crystal & space group & case & theory & remark & result & experiment \\
\hline
tetragonal VMoN & P4/nmm & in the TaMoN lattice & PBEsol+DMFT & - & electronic heat capacity coefficient γ 7.746 mJ/(mol K²) & - \\
Ba3SiN3 & Cmce & - & r2SCAN+rVV10 & - & energy above hull 73 meV/atom; cohesive energy 4.72 eV/atom; states at Fermi level 0.17 per eV per atom; unenhanced Sommerfeld coefficient 2.73 mJ/(mol K²); density 4.47 g/cm³ & - \\
monoclinic LiHSO₄ & P2₁/c & - & r2SCAN+rVV10 & - & vibrational entropy (50 K) 11.9 J/(mol K); vibrational entropy (100 K) 33.6 J/(mol K); vibrational entropy (200 K) 74.2 J/(mol K); vibrational entropy (298 K) 109.2 J/(mol K); vibrational entropy (600 K) 192.5 J/(mol K); vibrational entropy (1000 K) 268.1 J/(mol K) & standard entropy 109 J/(mol K) \\
amorphous Ag₂₀Si₂₄S₅₆ & - & - & r2SCAN+rVV10 & a learned potential made the glass & vibrational entropy at 300 K 3.73 k_B per atom; zero-point energy 46.2 meV/atom & - \\
rhombohedral Y₂ZrFe₉ & R3̄m & - & DFT-r2SCAN & - & energy above hull 77 meV/atom; cohesive energy 4.65 eV/atom; states at Fermi level 0.61 per eV per atom; unenhanced Sommerfeld coefficient 17.4 mJ/(mol K²); density 7.00 g/cm³ & - \\
sinoite (Si₂ON₂) & - & - & DFT-r2SCAN & - & volume at 300 K 11.96 Å³/atom; density at 300 K 2.78 g/cm³; static bulk modulus 136 GPa; bulk modulus at 0 K 140 GPa; bulk modulus at 300 K 140 GPa; heat capacity at constant pressure at 300 K 68.0 J/(mol K) & volume 11.81 Å³/atom (diffraction), density 2.84 g/cm³ (sinoite, calculated from X-ray cell) \\
HfNiPdSn & F-43m & - & PBEsol+DMFT & - & electronic heat capacity coefficient γ 4.696 mJ/(mol K²) & - \\
hexagonal MnPtGa & P6̄2m & - & DFT-r2SCAN & - & energy above hull 27 meV/atom; cohesive energy 4.55 eV/atom; states at Fermi level 0.38 per eV per atom; unenhanced Sommerfeld coefficient 2.67 mJ/(mol K²); density 11.7 g/cm³; formation energy with spin-orbit coupling -0.617 eV/atom & - \\
tetragonal SrZn₆Si₂ & P4/mmm & - & DFT-r2SCAN & - & energy above hull 112 meV/atom; cohesive energy 2.36 eV/atom; states at Fermi level 0.20 per eV per atom; unenhanced Sommerfeld coefficient 4.32 mJ/(mol K²); density 5.86 g/cm³ & - \\
cubic Mg₃Ni₂₀P₆ & Fm3̄m & - & DFT-r2SCAN & - & vibrational entropy (50 K) 49 J/(mol K); vibrational entropy (100 K) 209 J/(mol K); vibrational entropy (200 K) 525 J/(mol K); vibrational entropy (298 K) 768 J/(mol K); vibrational entropy (600 K) 1241 J/(mol K); vibrational entropy (1000 K) 1604 J/(mol K) & - \\
amorphous Al₀.₅₈Si₀.₃₅Ba₀.₀₇O₀.₈₂N₀.₅₄₇ & - & - & r2SCAN+rVV10 & a learned potential made the glass & vibrational entropy at 300 K 1.61 k_B per atom; zero-point energy 95.7 meV/atom & - \\
orthorhombic BaRhIn₃Sn & Pmma & - & DFT-r2SCAN & - & energy above hull 56 meV/atom; cohesive energy 3.51 eV/atom; states at Fermi level 0.31 per eV per atom; unenhanced Sommerfeld coefficient 4.38 mJ/(mol K²); density 7.47 g/cm³; formation energy with spin-orbit coupling -0.521 eV/atom & - \\
monoclinic Ni₇Cu₂ & C2/m & - & PBEsol+DMFT & - & electronic heat capacity coefficient γ 137.97 mJ/(mol K²) & - \\
tetragonal Mg₂TeSe & P4̄m2 & - & DFT-r2SCAN & - & mean linear thermal expansion coefficient at 300 K 6.104 10⁻⁶/K; mean Grüneisen parameter at 300 K 0.615; heat capacity at constant pressure at 300 K 93.16 J/(mol K); entropy at 298.15 K 139.48 J/(mol K) & - \\
tetragonal Y₃Co₂Ag & P4/mmm & - & DFT-r2SCAN & - & energy above hull 0.0 meV/atom; cohesive energy 4.30 eV/atom; states at Fermi level 0.48 per eV per atom; unenhanced Sommerfeld coefficient 6.72 mJ/(mol K²); density 6.50 g/cm³ & - \\
monoclinic CrCl₂F₄ & C2/m & - & r2SCAN+rVV10 & - & energy above hull 52 meV/atom; cohesive energy 3.38 eV/atom; states at Fermi level 0.47 per eV per atom; unenhanced Sommerfeld coefficient 7.70 mJ/(mol K²); density 3.12 g/cm³ & - \\
monoclinic Sr₂In₂Bi₃ & C2/m & - & r2SCAN+rVV10 & - & energy above hull 51 meV/atom; cohesive energy 3.01 eV/atom; states at Fermi level 0.19 per eV per atom; unenhanced Sommerfeld coefficient 3.15 mJ/(mol K²); density 7.10 g/cm³; formation energy with spin-orbit coupling -0.592 eV/atom & - \\
double perovskite La₂CuRhO₆ & - & - & DFT-r2SCAN & - & energy above hull 0.0 meV/atom; cohesive energy 5.75 eV/atom; states at Fermi level 0.03 per eV per atom; unenhanced Sommerfeld coefficient 0.8 mJ/(mol K²); density 7.34 g/cm³ & - \\
CuGaO2 & I-42d & - & DFT-r2SCAN & - & energy above hull 176 meV/atom; cohesive energy 4.44 eV/atom; states at Fermi level 0.18 per eV per atom; unenhanced Sommerfeld coefficient 1.68 mJ/(mol K²); density 5.85 g/cm³ & CuGaO2 (R-3m): density 6.034 g/cm³ (X-ray) \\
hexagonal Ca₆Pd₂Si & P6̄2m & - & DFT-r2SCAN & - & energy above hull 75 meV/atom; cohesive energy 3.29 eV/atom; states at Fermi level 0.60 per eV per atom; unenhanced Sommerfeld coefficient 12.69 mJ/(mol K²); density 3.23 g/cm³ & - \\
orthorhombic AlC₃N₅ & Pnma & - & PET-MAD, harmonic, at constant volume, on a structure that the potential relaxed and DFT didn't & - & harmonic heat capacity at 298 K by a learned potential 103.5 J/(mol K) & - \\
monoclinic Sr₂Ag₆GaAl & C2/m & - & DFT-r2SCAN & - & energy above hull 103 meV/atom; cohesive energy 2.91 eV/atom; states at Fermi level 0.31 per eV per atom; unenhanced Sommerfeld coefficient 7.3 mJ/(mol K²); density 6.42 g/cm³ & - \\
orthorhombic Cu₂GaF₆ & Pnnm & - & DFT-r2SCAN & - & isochoric heat capacity (50 K) 45.0 J/(mol K); isochoric heat capacity (100 K) 102.6 J/(mol K); isochoric heat capacity (200 K) 168.3 J/(mol K); isochoric heat capacity (298 K) 194.4 J/(mol K); isochoric heat capacity (600 K) 216.0 J/(mol K); isochoric heat capacity (1000 K) 221.4 J/(mol K) & - \\
cubic MgTiCoRh & F4̄3m & - & DFT-r2SCAN & - & energy above hull 74 meV/atom; cohesive energy 4.60 eV/atom; states at Fermi level 0.35 per eV per atom; unenhanced Sommerfeld coefficient 3.24 mJ/(mol K²); density 7.01 g/cm³ & - \\
monoclinic LaAu₃Ge & Cm & - & DFT-r2SCAN & - & energy above hull 34 meV/atom; cohesive energy 4.24 eV/atom; states at Fermi level 0.42 per eV per atom; unenhanced Sommerfeld coefficient 5.00 mJ/(mol K²); density 12.26 g/cm³; formation energy with spin-orbit coupling -0.636 eV/atom & - \\
tetragonal Ni₂Cu₂Al₃ & I4mm & - & PBEsol+DMFT & - & electronic heat capacity coefficient γ 5.537 mJ/(mol K²) & - \\
orthorhombic ZrTiNbAu & Cmm2 & - & PBEsol+DMFT & - & electronic heat capacity coefficient γ 11.652 mJ/(mol K²) & - \\
tetragonal W₃Ti & P4/mmm & - & PBEsol+DMFT & - & electronic heat capacity coefficient γ 8.596 mJ/(mol K²) & - \\
orthorhombic Ca₃Au₉Ga₂ & Pnnm & - & DFT-r2SCAN & - & energy above hull 5 meV/atom; cohesive energy 3.66 eV/atom; states at Fermi level 0.33 per eV per atom; unenhanced Sommerfeld coefficient 10.8 mJ/(mol K²); density 11.79 g/cm³; formation energy with spin-orbit coupling -0.617 eV/atom & - \\
cubic Rh₇Si & Fm3̄m & - & DFT-r2SCAN & - & energy above hull 72 meV/atom; cohesive energy 5.55 eV/atom; states at Fermi level 0.82 per eV per atom; unenhanced Sommerfeld coefficient 15.52 mJ/(mol K²); density 11.5 g/cm³ & - \\
amorphous 66.7HfO₂·11.1Al₂O₃·22.2ZrO₂ & - & - & r2SCAN+rVV10 & a learned potential made the glass & vibrational entropy at 300 K 2.25 k_B per atom; zero-point energy 71.9 meV/atom & - \\
BaZn2GaSn & I4mm & - & DFT-r2SCAN & - & energy above hull 26 meV/atom; cohesive energy 2.65 eV/atom; states at Fermi level 0.33 per eV per atom; unenhanced Sommerfeld coefficient 3.85 mJ/(mol K²); density 6.37 g/cm³; formation energy with spin-orbit coupling -0.435 eV/atom & - \\